Calculated properties

* K3Ta2AsSe11 in Cc: vdW-DF2 average volume per atom 31 Å³/atom; vs expt.: volume 27.78 Å³/atom (diffraction)
* V₅O₉B in Cmc2₁: hybrid DFT (HSE06) theoretical minimum direct band gap 2.65 eV
* BiSc₆As₂S₃ in C2/m: DFT (r2SCAN) K0 88 GPa
* CuAgBa₂ in R3m, -3% biaxial strain in the (11-20) plane, other dimensions held: DFT (r2SCAN) (remark: without LO-TO splitting) ω_max(Γ) 155 cm⁻¹